La2TaNbO8 (Cm), 2 + 2 superlattice
functional: r2SCAN
crystallographic density Dx: 6.875 g/cm³
mean nearest-neighbour distance: 2.020 Å
unit-cell parameter a: 14.68 Å
lattice parameter b: 3.951 Å
c-axis lattice parameter: 11.32 Å
lattice angle β of the conventional cell: 90.01 deg

AuI (Cmcm, orthorhombic)
functional: BEEF-vdW
remark: doubtful: it relaxed to a cell whose proportions differ from the given one's by over 8%
cell volume per atom: 44.5 Å³/atom
experimental value: AuI (P42/ncm): volume = 32.48 Å³/atom (diffraction)

CaNi2In9 (P6/mmm, hexagonal)
functional: r2SCAN
imaginary part of the interband dielectric function at 3 eV: 14
imaginary part of the interband dielectric function at 5 eV: 3.8

LuAgSeTe (R-3m, rhombohedral)
functional: PBEsol
lowest optical-branch frequency at the BZ center (negative for an imaginary mode): 44.43 cm⁻¹